Simulation summary

## monoclinic La6MgCo2 (C2/m, No. 12)
r2SCAN results
elastic modulus c44: 22.0 GPa
elastic modulus c55: 17.1 GPa
elastic modulus c66: 24.0 GPa
elastic modulus c15: -5.5 GPa
elastic modulus c25: 5.9 GPa
elastic modulus c35: 3.4 GPa

## Gd7Pd3 (P63mc)
r2SCAN results
hyperbolic bandwidth: 0.00 eV
mean interband ε″ (800–2500 nm): 37

## orthorhombic MgVO3 (Cmcm, No. 63)
r2SCAN+U results
centroid of the Mg-projected phonon DOS: 344 1/cm
centroid of the V-projected phonon DOS: 382 1/cm
centroid of the O-projected phonon DOS: 450 1/cm

## C2/c LuNbO4(010) on P42/mnm GeO2(100)
r2SCAN+rVV10 with HSE06 band edges results
valence band discontinuity ΔE_v (positive if higher in the film): 0.858 eV
conduction band discontinuity ΔE_c (positive if higher in the film): 2.31 eV

## sinoite (Si2ON2), Mo_Si, in the growth limit that most favours this defect
r2SCAN with HSE06 band edges results
remark: further charges may be stable
formation energy in the +2 charge state with the Fermi level at the valence band maximum: -0.53 eV
formation energy in the +1 charge state with the Fermi level at the valence band maximum: 0.62 eV
formation energy in the 0 charge state with the Fermi level at the valence band maximum: 3.15 eV
formation energy in the -1 charge state with the Fermi level at the valence band maximum: 8.35 eV
formation energy in the -2 charge state with the Fermi level at the valence band maximum: 13.50 eV
formation energy in the -3 charge state with the Fermi level at the valence band maximum: 19.29 eV

## monoclinic LuMoO4 (C2/c, No. 15)
r2SCAN results
remark: without scattering by spins
aa component of the lattice thermal conductivity tensor at room temperature (BTE with r2SCAN force constants): 5.27 W m-1 K-1
b-axis κ_l at room temperature obtained by solving the BTE with the r²SCAN functional: 4.50 W m-1 K-1
c-axis κ_lat at room temperature from first-principles Boltzmann transport (r²SCAN): 5.50 W m-1 K-1
average lattice thermal conductivity κ_L at room temperature without isotope scattering (Boltzmann transport equation, r2SCAN): 5.19 W m-1 K-1
phonon thermal conductivity κ_ph in the direction where it is highest, from the Boltzmann equation with r2SCAN at room temperature: 5.73 W m-1 K-1

## tetragonal URh5Al2 (I4/mmm, No. 139)
MACE-MPA-0 (machine-learned potential) results
bulk modulus K: 205 GPa

## orthorhombic Zr3RhPt2ZnIn2 (Amm2, No. 38)
r2SCAN results
remark: metallic, and in good metals electrons carry most of the heat
Pugh ratio (K/G): 3.23
longitudinal wave velocity: 4.38 km/s
shear sound velocity: 2.05 km/s
average sound velocity: 2.31 km/s
Debye characteristic temperature: 259 K
minimum lattice thermal conductivity κ_min: 0.67 W m-1 K-1

## orthorhombic ZnRu(NH3)4(NO)(OH)Cl4 (Cmc21, No. 36)
r2SCAN+rVV10 results
magnitude of C_Q(Ru): 75.1 MHz
highest NQR transition frequency for Ru: 22.5 MHz

## Y2Se3 (Fddd)
r2SCAN+rVV10 results
pressure dependence ∂ν_i/∂P of the highest-frequency vibration: 4.0 cm-1/GPa
Gruneisen parameter of the highest phonon mode: 0.78
lowest Grüneisen parameter among modes from 50 cm-1 upward: 0.2
K: 46 GPa

## monoclinic InGaZnO4 (P2/m, No. 10), N_O–F_i center, ordered alloy structure
PBE0 results
remark: N_O–F_i(+2) can rearrange into a lower defect; N_O–F_i(+1) can rearrange into a lower defect; the host may rearrange around N_O–F_i(+1); N_O–F_i can rearrange into a lower defect
double donor level (+2/+1) above E_v: 0.42 eV

## B2S (I41/amd), (103) surface
r2SCAN results
E_surf: 1.60 J/m^2

## tetragonal Mn3FeCo4 (P4/mmm, No. 123)
r2SCAN results
interband imaginary permittivity ε″ at 3 eV: 24
interband imaginary permittivity ε″ at 5 eV: 6.3

## Nb3WSi2C6 (P3m1), Al substituting for Si (site 1 of 2), 1 in 6
PBEsol results
energy of substitution: -0.19 eV

## monoclinic FeIrRh3 (Cm, No. 8)
PET-OMat-S (machine-learned potential) results
remark: not the ground state
mean atomic volume: 13.4 Å³/atom

## orthorhombic KCoO2 (Pna21, No. 33)
HSE06 results
HSE06 mean altermagnetic band splitting: 0.021 eV

## BaLaCoO4 (Cm)
r2SCAN+U results
free-carrier plasma energy without interband screening: 2.09 eV
minimum unscreened plasma energy over polarizations: 0.58 eV
lowest plasmon excitation energy: 1.50 eV
width of the transparency window above the plasmon: 0.00 eV
solar absorptance of an opaque sample: 77 %
visible light transmittance of a 10 nm film: 79 %

## Rb2K4Au2O (I4/mmm)
r2SCAN results
calculated energy gap: 0.00 eV

## AlN(10-10)–HfB2 interface
r2SCAN with HSE06 band edges results
remark: this method failed its lab check
n-type barrier height: 2.66 eV
p-type barrier height: 2.95 eV

## rhombohedral InF3(01-12)/monoclinic Sb2AsS2(20-1) heterointerface
r2SCAN+rVV10 with HSE06 band edges results
valence band discontinuity ΔE_v (positive if higher in the film): -6.22 eV
conduction band discontinuity ΔE_c (positive if higher in the film): -0.388 eV

## Cs2VPoSe2 (C2/m)
HSE06 results
calculated energy gap: 1.70 eV

## trigonal KLaPuBr6 (P-31c, No. 163)
r2SCAN+rVV10 results
magnetisation μ_0M: 0.20 T

## Y6Ge2SbTe3 (C2/m)
r2SCAN+rVV10 results
optical dielectric constant (real part, 633 nm): 7.7
dielectric loss factor ε″ at 633 nm wavelength: 11

## monoclinic La2N2S (C2/c, No. 15), at T = 600 K
r2SCAN results
cutoff frequency for 50% of the phonon heat transport in 100 nm grains: 63 1/cm
cutoff frequency for 90% of the phonon heat transport in 100 nm grains: 303 1/cm

## D019 Mg3Sn, at T = 300 K
r2SCAN results
median free path ℓ of the phonons that carry heat: 4.4 nm
median v_g of heat-carrying phonons: 2.1 km/s
median relaxation time τ of the heat carriers: 2.3 ps

## cubic Cd4SSe3 (P-43m, No. 215)
r2SCAN results
lowest zone-centre optic mode frequency (negative when imaginary): 43.45 1/cm
average κ_L at room temperature: 8.405 W m-1 K-1
isotopically pure lattice thermal conductivity κ_pure at room temperature, averaged over x, y and z: 8.677 W m-1 K-1

## tetragonal CaSnTe2 (P4/mmm, No. 123)
r2SCAN results
remark: doubtful: the cell and its end members may not have kept one structure
excess enthalpy over a mechanical mixture of Fm-3m SnTe and Fm-3m CaTe: 18.26 meV/atom

## monoclinic Cu2HgGeTe2Se2 (C2, No. 5), v_Te, in the growth limit that most favours this defect
r2SCAN+rVV10 with HSE06 band edges results
defect formation energy at mid-gap: 1.55 eV

## orthorhombic SiS2
r2SCAN+rVV10 results
remark: without LO-TO splitting
highest optical phonon frequency at Γ: 623 1/cm
experiment: highest zone-centre phonon = 630 cm⁻¹ (bulk chain structure of edge-sharing tetrahedra, Raman)

## hexagonal W2MoTe2Se4 (P-6m2, No. 187)
r2SCAN with spin–orbit coupling results
spin splitting of the valence band: 180 meV
SOC-induced conduction-band spin splitting: 28 meV

## trigonal In2S (P-3m1, No. 164)
PBEsol results
remark: without LO-TO splitting
highest optical phonon frequency at Γ: 136 1/cm

## SiGe(001)–NbNi3 interface
r2SCAN results
interfacial energy: 0.27 J/m^2